Computed values

- Ca2 Ga2 O5 (space group #46), cadmium-on-calcium substitution, 1 in 8: r²SCAN calculated widest gap near the Fermi level 2.788 eV, calculated gap between filled and empty levels 2.788 eV
- Co1 Ir1 Nb1 Ru1 (space group #47), -1.6% biaxial strain in the (001) plane: PBEsol+SOC density of states within about 0.2 eV of the Fermi level 0.868 states/eV per atom, mean Fermi velocity 3.888 10⁵ m/s
- ordered Zn₀.₅Cd₀.₅Se₀.₂₅S₀.₇₅ (space group #1): GGA-PBEsol lowest optical phonon at the zone centre (negative if imaginary) 46.27 cm⁻¹
- Pa1 Rb1 Te4 Tl2 (space group #10): r2SCAN with spin–orbit coupling valence spin splitting 0.00 meV, valence spin splitting coefficient α 0.00 eV Å, conduction spin splitting 0.00 meV, conduction spin splitting coefficient α 0.00 eV Å
- Y5Co2Au (space group I4/mcm): r²SCAN surface energy of the lowest termination of the easiest face 0.88 J/m², work function of the lowest termination of the easiest face 2.97 eV
- F6 Rb4 V1 (space group #167): r2SCAN+U energy above hull 14 meV/atom, density 3.99 g/cm³
- ordered Hf₀.₅Ti₀.₅S₂ (space group #164), 2 + 2 superlattice: r2SCAN+D3(BJ) volume 20.8 Å³/atom
- Bi4O7 (space group P-1): r²SCAN volume 15.6 Å³/atom; vs measured: volume = 15.47 Å³/atom (diffraction)